Calculated properties

formula, symmetry, functional, vibrational entropy (50 K) [J/(mol K)], vibrational entropy (100 K) [J/(mol K)], vibrational entropy (200 K) [J/(mol K)], vibrational entropy (298 K) [J/(mol K)], vibrational entropy (600 K) [J/(mol K)], vibrational entropy (1000 K) [J/(mol K)], measured
BaSr3Bi2O, I4mm, r2SCAN+rVV10, 55.3, 134.4, 238.7, 304.5, 424.2, 513.1, -
ZrCr₂ intermetallic, Cmcm, r²SCAN, 6.6, 28.2, 67.8, 95.1, 145.5, 183.6, "Zr0.3333Cr0.6667 (alloy, P63/mmc): standard entropy = 28.46 J/(mol K) (298 K, relaxation calorimetry from 1.8 K)"